Simulation summary

According to r²SCAN, tetragonal Ba1 F11 Li1 Zr2 (I4/m, no. 87) has an average frequency weighted by the Li partial VDOS of 342 cm⁻¹, an average frequency weighted by the Ba partial VDOS of 86 cm⁻¹, an average frequency weighted by the Zr partial VDOS of 250 cm⁻¹ and an average frequency weighted by the F partial VDOS of 305 cm⁻¹.

At the r²SCAN+rVV10 level, Na4La3CeSe8 (R-3m) shows an electron DOS mass mde of 3.2 m0, an effective DOS Nc (T = 300 K) of 1.4e+20 per cm³, a separation between the lowest conduction band and the next one of the same spin of 0.00 eV, an energy of the opposite-spin conduction band minimum above the CBM of 0.05 eV, a valence-band density-of-states effective mass of 18 m0 and an effective valence band density of states (300 K) of 2e+21 per cm³.

According to r²SCAN shifted to the HSE06 gap, monoclinic K1 O5 Te1 V1 (P2₁/c, no. 14) has a n∞ of 1.97, a high-frequency dielectric constant of 3.87, a refractive index n (λ = 589 nm) of 2.02, a long-wavelength birefringence of 0.111, a birefringence Δn at 589 nm of 0.116 and a V-number of 25.

At the r²SCAN level, monoclinic Au11 Cu1 La1 (C2/m, no. 12) shows a first-neighbor distance r(Cu–Au) of 2.66 Å, a shortest Au–Au distance of 2.75 Å and a first-neighbor distance r(La–Au) of 3.25 Å.

According to r²SCAN, Rh2IrAl8 (Cm) has an imaginary part of the interband dielectric function at 3 eV of 13 and an imaginary part of the interband dielectric function at 5 eV of 11.

At the r²SCAN level, orthorhombic Ca2 Ni1 Zn1 (Amm2, no. 38) shows an imaginary part of the interband dielectric function at 0.5 eV of 46, an imaginary part of the interband dielectric function at 0.75 eV of 40, an imaginary part of the interband dielectric function at 1 eV of 24, an imaginary part of the interband dielectric function at 1.25 eV of 21, an imaginary part of the interband dielectric function at 1.5 eV of 16 and an imaginary part of the interband dielectric function at 2 eV of 14.

At the HSE06, corrected for spin-orbit coupling level, orthorhombic Br1 Cs1 I2 Pb1 (Pnma, no. 62) shows a theoretical E_gap of 1.33 eV.

At the HSE06 level, monoclinic Bi1 Se2 (C2/m, no. 12) shows a theoretical smallest valence-to-conduction band separation at the same k-point of 1.61 eV, a theoretical fundamental gap including spin–orbit effects of 0.98 eV and a theoretical min. direct gap (incl. SOC) of 1.11 eV.

According to PBE+U, tetragonal Ba2 Cr3 La1 O8 (P4/mmm, no. 123) has a cell volume per atom of 13.7 Å³/atom.

According to r²SCAN, MnPd4In3 (P4/mmm) has a plasma energy ħω_p of 6.99 eV, an rms electron group velocity at EF of 9.35 ×10⁵ m/s, a bulk resistivity × electron mean free path of 9.55 ×10⁻¹⁶ Ω m², a lowest plasma frequency ωp of 6.84 eV, a largest principal value of ωp of 7.07 eV and a product of bulk resistivity and mean free path (ρ0λ) along the optimal axis of 9.30 ×10⁻¹⁶ Ω m².

At the r²SCAN+rVV10 level, rhombohedral Br12 Ce7 Fe1 (R-3, no. 148) shows a formation energy from the elements of -1.76 eV/atom.

At the HSE06 level, monoclinic Ag3 Cl8 (C2/m, no. 12) shows a theoretical E_gap of 0.88 eV.

At the r²SCAN level, Y8As3Se5 (R-3m) shows a formation energy from the elements of -2.00 eV/atom.

According to HSE06, hexagonal Ac1 H1 Na1 Sb1 (P-6m2, no. 187) (uniaxial [0001] strain of +2%, laterally clamped) has a theoretical E_gap of 1.42 eV.

At the HSE06 level, CuAlCl4 (I-4) shows a cell volume per atom of 27.3 Å³/atom. Experiment gives CuAlCl4 (Pna21) a volume of 25.06 Å³/atom (293 K, diffraction).

According to HSE06, monoclinic B2 K2 S7 (C2/c, no. 15) has a high-frequency dielectric constant of 3.73, a refractive index of 1.93, a n_max − n_min of 0.407, a reflectivity below the band gap of 0.101 and an optical polarizability of 28.8 Å³ per formula unit.